Computed values

When BaPbSr (Pnma, orthorhombic) is calculated with DFT (r2SCAN), the V/N is 42.4 Å³/atom.
We ran DFT (PBEsol) on MoVB4 (P6/mmm) and found that its min. optical phonon freq. at Γ (imag. as negative) is 105.5 cm⁻¹, its basal-plane resistivity due to electron-phonon scattering at 300 K is 24.28 μΩ·cm, its e-ph resistivity at 300 K (I ∥ c) is 20.21 μΩ·cm, its electron-phonon interaction constant lambda is 0.977 and its conduction-electron mean free path at 300 K is 3.284 nm.
When MoMnIr2 (P4/mmm) is calculated with DFT (r2SCAN), the molybdenum electric field gradient (EFG) asymmetry parameter is 0.00, the zz component of the Mn electric-field-gradient tensor in its principal axis system is 1.57 ×10²¹ V/m² and the manganese electric field gradient (EFG) asymmetry parameter is 0.00.
We ran DFT (r2SCAN) on MgScTl2 (P4/mmm, tetragonal) and found that its CIE L* is 85, its CIELAB red-green coordinate a* is 0.00, its b* coordinate in CIELAB colour space is 7 and its chroma in the CIE L*a*b* colour space is 7.
We ran DFT (r2SCAN) on Fe2Pd (013) (Immm, orthorhombic) and found that its γ_surf is 1.84 J/m2.
We ran DFT (r2SCAN) on BaMgO8Si2Sr2 (P-3m1, trigonal) and found that its pressure derivative of the band gap is 62.7 meV/GPa, its calculated band-gap deformation potential dE_g/d ln V is -6.89 eV, its calculated volume deformation potential of the minimum direct band gap is -6.13 eV and its bulk modulus −V(∂P/∂V) is 110 GPa.
When BiK4O8Y3 (R-3m, rhombohedral) is calculated with DFT (r2SCAN), the effective hole mass parallel to the ab plane is 1.3 m_e and the hole mass parallel to the c-axis is 11 m_e.
When Cu3SbSe4 (I-42m) is measured, the shear modulus is 19 GPa (298 K), the Young's modulus is 53 GPa (298 K) and the Poisson's ratio is 0.3 (polycrystal, 96.6% dense, 295 K, from measured sound velocities). When Cu3SbSe4 (I-42m) is calculated with vdW-DF3-opt2, the isotropic shear modulus is 19.1 GPa, the Young's modulus (isotropic average) is 52.1 GPa, the effective isotropic Poisson ratio is 0.362, the C11 is 79.8 GPa, the C12 is 55.2 GPa and the C13 is 54.6 GPa.
We ran hybrid DFT (HSE06) on a F-on-O substitution paired with a N-on-O substitution in wurtzite OZn and found that its total magnetic moment in charge state +1 is 1 μB and its total magnetic moment in charge state 0 is 0 μB.
We ran DFT (r2SCAN) on Ag5In4 (P-1, triclinic) and found that its 45 component of the elastic stiffness tensor in Voigt notation is -0.2 GPa, its 46 component of the elastic stiffness tensor in Voigt notation is -1.0 GPa and its 56 component of the elastic stiffness tensor in Voigt notation is -10.4 GPa.
When p-type carriers in BaO8Si2U (Cmcm, orthorhombic) is calculated with HSE06 + SOC (remark: The holes are so heavy that they may hop rather than move in bands, which the calculation assumes), the S at carrier concentration 1e+18 cm⁻³ and T = 300 K is 744 μV K⁻¹, the S at carrier concentration 1e+19 cm⁻³ and T = 300 K is 545 μV K⁻¹, the S at carrier concentration 1e+20 cm⁻³ and T = 300 K is 346 μV K⁻¹ and the S at carrier concentration 1e+21 cm⁻³ and T = 300 K is 148 μV K⁻¹.
When Fe11O17 (C2/c, monoclinic) is calculated with r2SCAN+U, the max. atomic moment is 3.89 μB, the magnetisation μ0M is 0.00 T and the energy of the lowest non-ferromagnetic order relative to the ferromagnetic state is -224 meV per magnetic atom.
We ran hybrid DFT (HSE06) on CaCu6O8 (Fm-3m) and found that its calculated energy gap is 0.00 eV.
When Fr2Rb3AtO6 (C2/m) is calculated with DFT (r2SCAN), the rubidium 4p occupation number per atom is 6.0, the occupied Rb 4p band center relative to the valence band maximum is -9.84 eV, the astatine 6p occupation number per atom is 1.6, the occupied At 6p band center relative to the valence band maximum is -4.58 eV, the oxygen 2p occupation number per atom is 5.1 and the occupied O 2p band center relative to the valence band maximum is -1.22 eV.
When CuS2Y3 (Immm, orthorhombic) is calculated with DFT (r2SCAN), the free-carrier plasma frequency is 3.03 eV, the square root of the mean-square Fermi velocity is 3.34 ×10⁵ m/s, the electrical resistivity times electron MFP is 19.4 ×10⁻¹⁶ Ω m², the min. plasma freq. is 2.37 eV, the max. plasma freq. is 3.80 eV and the figure of merit ρλ along the optimal transport axis is 13.1 ×10⁻¹⁶ Ω m².
When YHfN2 (R-3m) is calculated with DFT (r2SCAN), the density of electronic states g(E) within roughly 0.2 eV on either side of the Fermi level is 0.213 states/eV per atom and the mean Fermi speed is 9.133 10⁵ m/s.
We ran DFT (PBEsol) on BaCaOSb2Sr2 (I4mm, tetragonal) and found that its direction-averaged hole mass mh (harmonic mean) is 0.235 m_e.
We ran r2SCAN with HSE06 band edges on a Rh self-interstitial in O3Rh2(II) (in the growth that favours it most) and found that its formation energy (charge +1, Fermi level at VBM) is 4.79 eV, its formation energy (charge 0, Fermi level at VBM) is 6.60 eV and its formation energy (charge -1, Fermi level at VBM) is 9.20 eV.
We ran DFT (PBEsol) on CoGeNi2 (F-43m, cubic) and found that its V/N is 11.0 Å³/atom.
When Bi2O6RuTi (R-3m, rhombohedral) (at 6 GPa) is calculated with rev-vdW-DF2, the calculated energy gap is 0.00 eV.
We ran DFT (r2SCAN) on Pd2Te (Pnma) and found that its distance between the nearest palladium and tellurium atoms is 2.63 angstrom.
We ran r2SCAN+U on Mn2O8PbSn (Cmmm, orthorhombic) and found that its formation energy relative to the convex hull is 97 meV/atom, its calculated density is 7.00 g/cm^3 and its ΔEf with SOC is -1.579 eV per atom.
When Fe5Si2W (P-4m2, tetragonal) is calculated with DFT (r2SCAN), the max. atomic moment is 2.56 μB, the magnetisation μ0M is 1.36 T, the absolute spin polarisation at the Fermi level is 13 % and the energy of the lowest non-ferromagnetic order relative to the ferromagnetic state is 36.4 meV per magnetic atom.
When neutral antisite S on the Se sublattice in a sheet of SSeSn (24-atom cell, from the pure elements) is calculated with DFT (r2SCAN), the defect formation enthalpy ΔHf is -0.13 eV.